At the r2SCAN+rVV10 level, cubic TiN(100) on top of tetragonal LaOF(001) shows a d_min (film–substrate) of 2.08 Å and an interfacial dipole of -0.540 eV.
At the r2SCAN+U level, TiSc2NiO6 (#146) shows an electron effective mass in the ab plane of 5.0 mₑ and an electron effective mass along the c axis of 12 mₑ.
According to DFT-HSE06, Cl_O in alpha-SnO (#129) (remark: further charges may be stable) has a (0/+1) thermodynamic transition level above the valence band edge of 0.30 eV and a donor ionization energy (0/+1) of 0.01 eV.
According to DFT-r2SCAN, BiGa5 (#65) has an interband imaginary permittivity ε″ at 3 eV of 11 and an interband imaginary permittivity ε″ at 5 eV of 2.2.
According to DFT-r2SCAN, Ga4NiBa (#51) has a volume-specific absorption cross-section σ_abs/V of a small sphere in H₂O (400–700 nm) of 13 μm²/μm³ and a volume-specific absorption cross-section σ_abs/V of a small sphere in H₂O (700–1350 nm) of 5.3 μm²/μm³.
According to r2SCAN+rVV10 shifted to the HSE06 gap, Sn2PaNa3Te6 (#12) has a computed absorption onset energy minus bandgap of 0.34 eV, an optical absorption edge at 10 μm⁻¹ (direct transitions only) of 1.97 eV, an α at 589 nm (direct transitions only) of 17 per μm and an ideal PCE at 0.5 μm absorber thickness (direct transitions only) of 22.7 %.
At the DD-RSH-CAM level, C on P's site in BeCdSi2P4 (I-4) (remark: further charges may be stable) shows a (-1/+1) thermodynamic transition level above the valence band edge of 0.13 eV and a (-1/+1) thermodynamic transition level below the conduction band edge of 1.95 eV.
According to DFT-r2SCAN, CdAl3(BO3)4 (R32) has an EFG tensor eigenvalue Vzz for Cd of -2.05 ×10²¹ V/m², a cadmium electric field gradient (EFG) asymmetry parameter of 0.00, an EFG tensor eigenvalue Vzz for Al of 0.86 ×10²¹ V/m², an aluminum electric field gradient (EFG) asymmetry parameter of 0.31, an abs(CQ) for Al of 3.06 MHz and a highest NQR transition frequency for Al of 0.900 MHz.
According to DFT-r2SCAN, Cu2Pt9W (#123) has an enthalpy of formation of -0.19 eV atom⁻¹.
At the r2SCAN + spin-orbit coupling level, In3Co (#136) (remark: The undoped crystal's own electrons and holes change the coefficient by 10 μV/K or more up to 10²¹ per cm³ at 300 K, up to 10²¹ at 600 K and up to 10²¹ at 900 K, and the second set's often at heavier doping and lower temperature too. Those values, of which some even have their sign reversed, hang on the overlap, and on giving electrons and holes the same relaxation time) shows an undoped thermopower at room temperature with ∇T along a of -12 μV K⁻¹, an undoped thermopower at 600 K with ∇T along a of -29 μV K⁻¹, an undoped thermopower at 900 K with ∇T along a of -49 μV K⁻¹, an intrinsic c-axis thermopower at room temperature of 5 μV K⁻¹, an intrinsic c-axis thermopower at 600 K of -8 μV K⁻¹ and an intrinsic c-axis thermopower at 900 K of -35 μV K⁻¹.
At the DFT-r2SCAN level, Pd5FeTe (#123) shows a magnetic moment of 0.00 μ_B/atom.
At the r2SCAN with HSE06 band edges level, F_O in GaZn2O2N (#36) (at the chemical potentials of the host's decomposition phases) shows a defect formation energy ΔHD,q (q = +1, EF = EV) of -1.66 eV and a defect formation energy ΔHD,q (q = 0, EF = EV) of 0.95 eV.
According to DFT-r2SCAN, the 99Ru Mössbauer spectrum of Ba2BiRuO6 (Fm-3m) has a ruthenium isomer shift referenced to metallic ruthenium of 0.01 mm/s, a Ru quadrupole interaction eQV_zz of 0.00 mm/s, an EFG tensor eigenvalue Vzz for Ru of -0.033 ×10²¹ V/m² and a ruthenium electric field gradient (EFG) asymmetry parameter of 0.00.
According to DFT-r2SCAN, the (010) face of Ge3O4 (#55) (top layer Ge, then O and O, from the bulk band edges) has a VBM depth below vacuum of 5.28 eV.
According to r2SCAN + spin-orbit coupling, GaOF (P21/c) has a SOC-induced valence-band spin splitting of 0.00 meV, a valence-band spin-splitting constant of 0.00 eV Å, a conduction-band spin splitting of 0.00 meV and a conduction-band spin-splitting coefficient α of 0.00 eV Å.
According to DFT-r2SCAN, ferroelectric TaLiO3 (#161) has an enthalpy of formation of -2.95 eV atom⁻¹. In experiments on it, the formation enthalpy is -1419.2 kJ/mol (hexagonal, 298 K).
According to DFT-r2SCAN, the (100) face of Ag3SbS4 (#31) (top layer AgS, then AgSbS2) has a directionally averaged tensile surface stress of 0.1 N/m.
At the DFT-r2SCAN level, neutral V_Na (site 1 of 2) in ScNa2SbTe4 (#10) (32-atom cell, chemical potentials of the pure elements) shows an E_f of 2.19 eV.
According to DFT-r2SCAN, NbGaO3 (#12) has a magnetic moment of 0.00 μ_B/atom.
At the DFT-r2SCAN level, AlGaMgTe4 (#82) shows a computed band gap of 1.81 eV.
According to PBEsol+DMFT, Cu3Au-type Ir3V (at 6 GPa) has a largest screened d-shell local moment in the paramagnetic phase of 0.141 Bohr magnetons, a largest instantaneous d-shell magnetic moment of 1.811 Bohr magnetons and a m*/m_band of 1.091.
According to r2SCAN+U, Np2TlCl7 (#12) has an energy above the hull (EAH) of 73 meV per atom and a crystal density of 4.62 g/cm3.
According to DFT-r2SCAN, zincblende CdO (evaluated at temperature T = 300 K) has a phonon thermal conductivity (κph) of 16 W/m-K, a lattice contribution to thermal conductivity in the isotopically pure limit of 16 W/m-K, a phonon thermal conductivity for a grain size of 100 nm of 10 W/m-K, a lattice heat diffusivity of 7.3 mm²/s, a CV per unit volume of 2.17 MJ/(m³ K) and an anharmonic phonon line width in % of frequency (heat-capacity-weighted average) of 1.2.
According to DFT-r2SCAN, SrPdGa2Ge (Imm2) has an average partial charge on strontium by Bader partitioning of 1.37 e, an average partial charge on palladium by Bader partitioning of -0.71 e, an average partial charge on gallium by Bader partitioning of -0.03 e and an average partial charge on germanium by Bader partitioning of -0.60 e.
At the r2SCAN+rVV10 level, Sn2UF8 (#12) shows an enthalpy of formation of -3.14 eV atom⁻¹.
At the DFT-r2SCAN level, InMn8Ti3 (#8) shows an EFG tensor eigenvalue Vzz for In of 4.08 ×10²¹ V/m², an indium electric field gradient (EFG) asymmetry parameter of 0.80, an abs(CQ) for In of 76.2 MHz and a highest NQR transition frequency for In of 12.0 MHz.
At the DFT-HSE06 level, wurtzite-stannite CdLi2GeS4 shows a computed minimum direct band gap of 3.46 eV and a computed band gap in the presence of spin-orbit coupling of 3.45 eV. As measured, CdLi2GeS4 (Pmn21) has a band gap of 3.05 eV (powder, diffuse reflectance).
At the r2SCAN+U level, CrScK2O4 (#10) shows a K 3p orbital occupancy per atom of 5.9, a potassium 3p band centre (filled states only, valence band top at zero) of -13.48 eV, a Sc 3d orbital occupancy per atom of 1.2, a scandium 3d band centre (filled states only, valence band top at zero) of -3.08 eV, a Cr 3d orbital occupancy per atom of 4.1 and a chromium 3d band centre (filled states only, valence band top at zero) of -2.00 eV.
At the DFT-PBEsol level, DyVO4 (I41/amd) shows an enthalpy of formation of -3.00 eV atom⁻¹.
According to r2SCAN+rVV10, an isolated V solute atom in In4Sb3As (#215) (remark: it replaces In; with a chemical potential of -0.4 eV for the replaced atom) has a solution energy referenced to the solute's elemental chemical potential of 0.55 eV.
According to r2SCAN+rVV10, C24H30N4O6P2 (#2) has a CBM effective mass of 5.40 mₑ.
At the DFT-r2SCAN level, PtFeZr4 (#124) shows an EFG tensor eigenvalue Vzz for Zr of 7.59 ×10²¹ V/m², a zirconium electric field gradient (EFG) asymmetry parameter of 0.93, an abs(CQ) for Zr of 32.3 MHz, a highest NQR transition frequency for Zr of 8.65 MHz, an EFG tensor eigenvalue Vzz for Fe of -2.30 ×10²¹ V/m² and an iron electric field gradient (EFG) asymmetry parameter of 0.00.